DFT results

With r2SCAN meta-GGA, we obtain for NaCdVO4 (space group Cmcm) a bulk modulus of 64 GPa.
With HSE06 hybrid DFT, we obtain for Zn-site Li in Zn2CdTe3 (space group Cc) (on the 4a site, fractional coordinates 0.0, 0.25, 0.5) a transition level above valence band (0/-1) of 0.06 eV and a transition level below conduction band (0/-1) of 1.96 eV.
With DFT (PBEsol), we obtain for chalcopyrite CuGaS2 (space group I-42d) a hole mass (harmonic mean over directions) of 0.315 m_e. When it is measured, the hole mass is 0.69 m_e (single crystal, Hall-effect analysis).
Calculations on Ni4ZnO5 (space group Immm) with r2SCAN+U yield a highest mode slope of 3.1 cm-1/GPa, a highest mode Gruneisen parameter of 1.20, a least Gruneisen parameter of modes from 50 cm-1 of 0.2 and a bulk modulus of 209 GPa.
With HSE06 hybrid DFT, we obtain for Si-site Cr in gamma-trisilicon tetranitride (on the 8a site, fractional coordinates 0.12, 0.12, 0.12) a transition level above valence band (+2/+1) of 0.50 eV, a transition level below conduction band (+2/+1) of 4.25 eV, a transition level above valence band (+1/0) of 0.65 eV, a transition level below conduction band (+1/0) of 4.10 eV, a transition level above valence band (0/-1) of 2.88 eV and a transition level below conduction band (0/-1) of 1.88 eV.
With r2SCAN+rVV10, we obtain for Ni2SbTe (space group P-3m1) a permittivity at 633 nm (ε1) of -6.8 and a permittivity at 633 nm (ε2) of 14.
With r2SCAN meta-GGA, we obtain for Cr4CH2 (space group Pbam) a shear modulus of 117 GPa and a Young's modulus of 255 GPa.
Calculations on NaAlGe (space group P4/nmm) with HSE06+D3 yield a computed band gap of 0.00 eV.
Calculations on Pb9As4S15 (space group R3m) with r2SCAN+rVV10 yield a shear modulus of 16.8 GPa, a Young's modulus of 43.5 GPa, a Poisson ratio of 0.29, a density of 6.17 g/cm³, a hydrostatic bulk modulus of 34.9 GPa and a universal anisotropy index of 0.68. Measurements on it find a density of 6.22 g/cm³ (gratonite, specific gravity of mineral).
With r2SCAN meta-GGA, we obtain for CoMn2S4 (space group Imma) a nearest neighbours (Co–S) of 2.29 Å and a nearest neighbours (Mn–S) of 2.36 Å.
Calculations on YPt2Ge (space group Cmcm) with r2SCAN meta-GGA yield a unscreened plasma energy of free electrons of 3.68 eV, a least unscreened plasma energy over polarisations of 2.94 eV, a lowest plasmon of 15.98 eV, a sunlight absorbed by an opaque piece of 50 %, a daylight through a 10 nm film of 24 % and a width of hyperbolic range of 0.00 eV.
Calculations on RhCu3 (space group P6_3/mmc) with DFT (PBEsol) yield a volume of 12.0 Å³/atom.